compound & symmetry & case & theory & result & experimental value \\
\hline
Ti$_{2}$CuAs$_{3}$ & P$\bar{4}$m2, No. 115 & - & DFT-r2SCAN & lattice parameter a 3.534 Å; c-axis lattice parameter 7.727 Å; density ρ 6.608 g/cc; average nearest-neighbor distance ⟨d$_{NN}$⟩ 2.573 Å & - \\
beta-TaNO & P2$_{1}$/c, No. 14 & under an applied pressure of 5 GPa & DFT-HSE06 & lattice parameter a 4.935 Å; b-axis lattice constant 5.005 Å; c-axis lattice parameter 5.141 Å; density ρ 11.19 g/cc; average nearest-neighbor distance ⟨d$_{NN}$⟩ 2.013 Å; shortest center-to-vertex distance in the Ta coordination polyhedron 2.000 Å & TaNO (baddeleyite (monoclinic), P21/c): a = 4.967, b = 5.035, c = 5.183 Å (300 K, powder XRD, on the paper's own axes) \\
rock salt calcium monoselenide & - & - & DFT-PBEsol & lattice parameter a 5.868 Å; density ρ 3.913 g/cc; average nearest-neighbor distance ⟨d$_{NN}$⟩ 2.934 Å; average nearest-neighbor distance around Ca (CN = 6) 2.934 Å & a = 5.91 Å (rocksalt), density = 3.8 g/cm³ \\
carbon ditelluride & P4$_{2}$/mnm, No. 136 & under an applied pressure of 2 GPa & HSE06+D3 & lattice parameter a 6.533 Å; c-axis lattice parameter 4.372 Å; density ρ 4.757 g/cc; average nearest-neighbor distance ⟨d$_{NN}$⟩ 1.894 Å; shortest center-to-vertex distance in the Te coordination polyhedron 1.894 Å; distance from Te to its farthest first-shell neighbor 1.894 Å & - \\
TiNb7 & I4/mmm & - & DFT-r2SCAN & lattice parameter a 4.669 Å; c-axis lattice parameter 13.13 Å & - \\
C$_{10}$H$_{12}$N$_{2}$ & P2$_{1}$/c, No. 14 & - & r2SCAN+D3(BJ) & lattice parameter a 5.013 Å; b-axis lattice constant 7.277 Å; c-axis lattice parameter 11.17 Å; density ρ 1.314 g/cc; average nearest-neighbor distance ⟨d$_{NN}$⟩ 1.095 Å; β (conventional cell) 96.78 degrees & - \\
Ba3Bi2TeO9 & P-3c1 & - & SCAN & lattice parameter a 6.208 Å; c-axis lattice parameter 14.782 Å & a = 6.183, c = 14.864 Å (diffraction) \\
calcium dicarbide & I4/mmm, No. 139 & (001) biaxial strain, ε = +4.5% & DFT-PBEsol & lattice parameter a 3.997 Å; c-axis lattice parameter 6.307 Å; density ρ 2.113 g/cc; average nearest-neighbor distance ⟨d$_{NN}$⟩ 1.682 Å; shortest center-to-vertex distance in the C coordination polyhedron 1.262 Å; distance from C to its farthest first-shell neighbor 1.262 Å & unstrained CaC2 (CaC2 I, tI6, I4/mmm): a = 3.88, c = 6.37 Å; unstrained CaC2 (tetragonal, I4/mmm): density = 2.21 g/cm³ \\
In$_{3}$Pd$_{12}$Hf & P4/mmm, No. 123 & Li at the Pd position (site 2 of 5), 1 of 24 replaced & DFT-r2SCAN & lattice parameter a 4.000 Å; c-axis lattice parameter 15.90 Å; mean distance between the dopant and its 12 nearest neighbours 2.797 Å; ΔV$_{atom}$/V$_{atom}$ -0.316 % & - \\
Pb$_{3}$Y & Pm$\bar{3}$m, No. 221 & - & DFT-r2SCAN & lattice parameter a 4.862 Å; density ρ 10.27 g/cc; average nearest-neighbor distance ⟨d$_{NN}$⟩ 3.438 Å; average nearest-neighbor distance around Y (CN = 12) 3.438 Å & a = 4.814 Å (diffraction) \\
MgCs$_{2}$Ge$_{3}$Se$_{8}$ & P2$_{1}$2$_{1}$2$_{1}$, No. 19 & - & DFT (LDA) & lattice parameter a 7.511 Å; b-axis lattice constant 12.123 Å; c-axis lattice parameter 17.448 Å & a = 7.663, b = 12.724, c = 17.772 Å (293 K, diffraction, on the paper's own axes) \\
YB2C & Pbam & P substituting for B (next to 1 B and 2 C), 1 in 16 & DFT-r2SCAN & lattice parameter a 6.802 Å; b-axis lattice constant 6.851 Å; c-axis lattice parameter 3.787 Å; mean distance between the dopant and its 3 nearest neighbours 1.814 Å; ΔV$_{atom}$/V$_{atom}$ 2.506 % & - \\